Calculations on BaMnGa2Ge [P4/mmm] with PBEsol+DMFT yield a coefficient of the T-linear term in the electronic heat capacity of 7.135 mJ/(mol K²). With PBEsol+DMFT, we obtain for trigonal ScNb3C2P2 [P3m1, no. 156] (+1% uniaxial strain along [1-100], other dimensions held) a coefficient of the T-linear term in the electronic heat capacity of 4.704 mJ/(mol K²). With PBEsol+DMFT, we obtain for orthorhombic Mn4RuGe [Cmmm, no. 65] a coefficient of the T-linear term in the electronic heat capacity of 75.36 mJ/(mol K²). With PBEsol+DMFT, we obtain for rhombohedral CuCN2 (copper(II) cyanamide) [R-3m, no. 166] (-4.5% uniaxial strain along [0001], other dimensions held) a coefficient of the T-linear term in the electronic heat capacity of 4.384 mJ/(mol K²). With PBEsol+DMFT, we obtain for a (100)-oriented surface of tetragonal Ru5Ir4 [I4/mmm, no. 139] (4.0 Å film) a coefficient of the T-linear term in the electronic heat capacity of 33.498 mJ/(mol K²). Calculations on orthorhombic V5Pd [Cmmm, no. 65] (at 4.5 GPa) with PBEsol+DMFT yield a coefficient of the T-linear term in the electronic heat capacity of 14.832 mJ/(mol K²). With PBEsol+DMFT, we obtain for cubic MoPt3 [Pm-3m, no. 221] (-0.75% biaxial strain in the (001) plane) a coefficient of the T-linear term in the electronic heat capacity of 22.124 mJ/(mol K²). Calculations on TaCo2B4 [Immm] with PBEsol+DMFT yield a coefficient of the T-linear term in the electronic heat capacity of 5.607 mJ/(mol K²). With PBEsol+DMFT, we obtain for tetragonal Fe2NiAl3 [P4/mmm, no. 123] (on the lattice of Fe2IrAl3) a coefficient of the T-linear term in the electronic heat capacity of 31.182 mJ/(mol K²). Calculations on monoclinic Fe3In4 [C2/m, no. 12] (at 4 GPa) with PBEsol+DMFT yield a coefficient of the T-linear term in the electronic heat capacity of 102.55 mJ/(mol K²). With PBEsol+DMFT, we obtain for Co3PtCu [R3m] (at 7.5 GPa) a coefficient of the T-linear term in the electronic heat capacity of 80.95 mJ/(mol K²). With PBEsol+DMFT, we obtain for trigonal LiTiSe2 [P-3m1, no. 164] (at 4 GPa) a coefficient of the T-linear term in the electronic heat capacity of 7.412 mJ/(mol K²). Calculations on Y3RhGa3Sn2 [P-62m] with PBEsol+DMFT yield a coefficient of the T-linear term in the electronic heat capacity of 8.199 mJ/(mol K²). Calculations on monoclinic Pt2Co5Al7 [P2/m, no. 10] with PBEsol+DMFT yield a coefficient of the T-linear term in the electronic heat capacity of 63.50 mJ/(mol K²). Calculations on tetragonal Sc5Co4Pb [P4/mmm, no. 123] with PBEsol+DMFT yield a coefficient of the T-linear term in the electronic heat capacity of 19.65 mJ/(mol K²). With PBEsol+DMFT, we obtain for a (100)-oriented surface of tetragonal YNbSi [I4/mmm, no. 139] (7.9 Å film) a coefficient of the T-linear term in the electronic heat capacity of 9.957 mJ/(mol K²). With PBEsol+DMFT, we obtain for hexagonal Nb4TaCN4 [P-6m2, no. 187] a coefficient of the T-linear term in the electronic heat capacity of 6.56 mJ/(mol K²). Calculations on tetragonal NbSi4C5 [I-4, no. 82] with PBEsol+DMFT yield a coefficient of the T-linear term in the electronic heat capacity of 9.23 mJ/(mol K²). With PBEsol+DMFT, we obtain for rhombohedral LaCo2Al [R-3m, no. 166] a coefficient of the T-linear term in the electronic heat capacity of 26.096 mJ/(mol K²). Calculations on Ni9In2GaN3 [P-3m1] with PBEsol+DMFT yield a coefficient of the T-linear term in the electronic heat capacity of 14.70 mJ/(mol K²). Measurements on SrRuO3 (Pnma) find a Sommerfeld coefficient of 30 mJ/(mol K²) (from 1 to 7 K, by relaxation calorimetry, on a polycrystal). Calculations on tetragonal perovskite monostrontium ruthenate (SrRuO3) [I4/mcm, no. 140] (at 4.5 GPa) with PBEsol+DMFT yield a coefficient of the T-linear term in the electronic heat capacity of 36.865 mJ/(mol K²). Calculations on rhombohedral BaIrRh2In4 [R-3m, no. 166] (+1.5% biaxial strain in the (11-20) plane) with PBEsol+DMFT yield a coefficient of the T-linear term in the electronic heat capacity of 11.040 mJ/(mol K²). With PBEsol+DMFT, we obtain for SrFe2Se6 [P-31m] (at 0.5 GPa) a coefficient of the T-linear term in the electronic heat capacity of 54.000 mJ/(mol K²). With PBEsol+DMFT, we obtain for hexagonal Ru9Al [P-6m2, no. 187] a coefficient of the T-linear term in the electronic heat capacity of 20.93 mJ/(mol K²).